In₇NP₆ (R3m) by GGA-PBEsol -> volume 23.9 Å³/atom
Ir₅Ta₂Si (P4/mbm), NM calculation by r²SCAN -> volume 14.9 Å³/atom
HgCs₂ClBr₃ (Immm), biaxial ε∥ = -1%, (100) plane by DFT-LDA -> volume 34.9 Å³/atom
Sr2RhSn2 (C2/m) by r²SCAN -> volume 28.7 Å³/atom
GaCo₂MnN (P4/mmm) by r²SCAN -> volume 10.9 Å³/atom
Sr3YGaN4 (P-1), no spin by r²SCAN -> volume 17.5 Å³/atom
tetragonal Nb₅Ge₃ by HSE -> volume 16.6 Å³/atom
Sn₆CuSr₂ (Amm2) by r²SCAN -> volume 28.4 Å³/atom
BiAlS3 (Cm) by r2SCAN+rVV10 -> volume 23.9 Å³/atom
AlZr₂Y (P4/mmm) by HSE12 -> volume 22.6 Å³/atom
B2 MnZn (Pm-3m) by r²SCAN -> volume 14.4 Å³/atom [measured: volume 14.47 Å³/atom (diffraction)]
Ca2La2Ir3RuSn4 (Fmm2) by PET-MAD-S 1.6 (machine-learned potential) -> volume 24.1 Å³/atom
CoY₃ (Pnma) by r²SCAN -> volume 26.4 Å³/atom
Hf2MoIn (P4/mmm) by r²SCAN -> volume 20.0 Å³/atom
InHCl (I4/mmm), external pressure of 2 GPa by r²SCAN (remark: doubtful: two programs disagree under PBEsol) -> volume 21.8 Å³/atom
Zr₃Sc₅N₈ (R-3m) by r²SCAN -> volume 11.6 Å³/atom
In₄AuPtY₂ (Amm2) by r²SCAN -> volume 22.3 Å³/atom
Zr2SiAsTe2 (P-4m2) by DFT-LDA -> volume 21.8 Å³/atom
Hg₃Fr₂Te₂ (C2/m) by r2SCAN+rVV10 -> volume 40.0 Å³/atom
TaSe (R-3m) by r2SCAN+rVV10 -> volume 21.0 Å³/atom
Ti6ON (P-31c) by r²SCAN -> volume 13.6 Å³/atom
In₆Co (P4/mmm), [100] axis strained uniaxially by -1% by HISS -> volume 22.6 Å³/atom
SnY₂ (P4/nmm) by HSE -> volume 29.2 Å³/atom
Al₁₂Ir₂Ni₉CoLa₁₂ (Pm) by r2SCAN+rVV10 -> volume 20.9 Å³/atom
Zn₂LaBaSi₂ (P-3m1) by r²SCAN -> volume 24.6 Å³/atom
ZrSn2Se6 (P-3m1) by r2SCAN+rVV10 -> volume 26.1 Å³/atom
Cd7Sn2 (P-31m) by r²SCAN -> volume 23.4 Å³/atom
Ti6PdBi2 (P-62m) by r²SCAN -> volume 19.0 Å³/atom
AcTb₃S₆ (P2₁/m) by r2SCAN+rVV10 -> volume 24.6 Å³/atom
Sn₂AlAg₃Sr₆ (C2), [001] axis strained uniaxially by +1% by HSE -> volume 33.9 Å³/atom
Fe3(BO3)F3 (P63/m) by r2SCAN+U -> volume 11.4 Å³/atom
In₂YSr (P4/mmm) by r²SCAN -> volume 29.4 Å³/atom